Calculated properties

- Hf3NiPd3As4 (Pm): r2SCAN elastic constant (C46) 0.7 GPa
- NbIr2Co (Amm2): rMS-RPBEl (remark: doubtful: it includes the strain energy of another functional's geometry) energy of formation -0.5 eV per atom
- HgS (R3m): PBEsol volume 26 Å³ per atom [measured: HgS (F-43m): volume = 25.05 Å³/atom (diffraction)]
- HgBeO2 (I-42d): r2SCAN mean Bader charge (Hg) 0.96 e, mean Bader charge (Be) 1.76 e, mean Bader charge (O) -1.36 e
- Cr2Pu3N6 (I4/mmm): r2SCAN states at Fermi level with spin-orbit coupling 0.46 per eV per atom
- HfSnS2 (R-3m): r2SCAN field gradient Vzz (S) 4.05 ×10²¹ V/m², field gradient's asymmetry (S) 0.00, quadrupole coupling size (S) 6.79 MHz, highest NQR line (S) 3.40 MHz
- Sc2RhIrIn4 (Amm2): r2SCAN plasma frequency 4.09 eV, rms Fermi velocity 5.13 ×10⁵ m/s, resistivity times mean free path 16.0 ×10⁻¹⁶ Ω m², lowest plasma frequency 3.98 eV, highest plasma frequency 4.23 eV, resistivity times mean free path along best axis 14.8 ×10⁻¹⁶ Ω m²
- film of Sc3RuC4 on c-BN(001): r2SCAN interface energy 2.00 J/m²
- Mg4P6N12S (I-43m), free holes: HSE06 + SOC (remark: The holes are so heavy that they may hop rather than move in bands, which the calculation assumes) highest power factor over relaxation time (300 K) 20 ×10¹⁰ W/(m K² s), highest power factor over relaxation time (600 K) 25 ×10¹⁰ W/(m K² s), highest power factor over relaxation time (900 K) 26 ×10¹⁰ W/(m K² s)
- Ta4W5 (I4/mmm), V substituting for W (next to 8 W), 1 in 15: PET-OMAD-S (machine-learned potential) substitution energy 0.1 eV
- ZnPdF6 (R-3), holes: HSE06 + SOC Seebeck coefficient at 900 K (doping 1e+18 per cm³) 854 μV/K, Seebeck coefficient at 900 K (doping 1e+19 per cm³) 656 μV/K, Seebeck coefficient at 900 K (doping 1e+20 per cm³) 457 μV/K, Seebeck coefficient at 900 K (doping 1e+21 per cm³) 259 μV/K
- CaMgP2O7 (P-1), self-trapped hole: r2SCAN level above valence band 2.82 eV, distortion energy 1.67 eV, hopping barrier 0.52 eV